r²SCAN with HSE06 band edges gives a N dopant on an O site (NO) in yttrium gallium oxide Y4Ga2O9 (space group P2_1/c) (4e site (0.32, 0.73, 0.39)) a zero phonon line (electron capture at charge 0) of 3.09 eV, a relaxation energy (electron capture at charge 0) of 1.26 eV, a mean phonon energy (electron capture at charge 0) of 55 meV, a lower bound on the Huang Rhys factor (electron capture at charge 0) of 22.7, a classical barrier to nonradiative capture (electron capture at charge 0) of 0.66 eV and an emission peak if radiative (electron capture at charge 0) of 1.83 eV. When Na2Te (Fm-3m) is measured, the volume is 32.42 Å³/atom (diffraction). WC predicts that Na2Te (space group P4/nmm) has a volume of 29.5 Å³/atom. DFT (PBEsol) gives the cesium lithium cadmium telluride CsLiCdTe2 (space group I-4m2) a lowest optical phonon at the zone centre (negative if imaginary) of 48.74 cm⁻¹, a mean electronic relative permittivity of 6.173 and a long-wavelength refractive index (mean over directions) of 2.485. r²SCAN shifted to the HSE06 gap gives the bismuth molybdenum oxide Bi2MoO6 (space group P4_2/mnm) a refractive index at long wavelengths of 2.92, an electronic permittivity of 8.55, a refractive index at 589 nm of 3.95, a birefringence at long wavelengths of 0.541, a birefringence at 589 nm of 1.166 and an onset of direct absorption at 1 per μm of 1.81 eV. r2SCAN meta-GGA predicts that the barium silver vanadium sulfide BaAg2VS4 (space group I222) has a bulk modulus of 40 GPa. r²SCAN+rVV10 gives the Rb-Tl-Bi compound Rb2TlBi (space group P2_1/m) (evaluated at temperature T = 300 K) a median free path (heat carriers) of 18 nm, a median speed (heat carriers) of 1.1 km/s and a median lifetime (heat carriers) of 14 ps. HSE06 + SOC predicts that electrons in AgGaSeS (space group Cc) has a Seebeck coefficient at 300 K (doping 1e+18 per cm³) of -258 μV/K, a Seebeck coefficient at 300 K (doping 1e+19 per cm³) of -96 μV/K and a Seebeck coefficient at 300 K (doping 1e+20 per cm³) of -26 μV/K. r²SCAN shifted to the HSE06 gap gives La2Ta3O8S2 (space group Pnnm) a theoretical onset above band gap of 0.24 eV, an onset of direct absorption at 10 per μm of 2.86 eV, a direct absorption at 589 nm of 1.1 per μm and an efficiency of an ideal solar cell 0.5 μm thick by direct absorption of 16.8 %.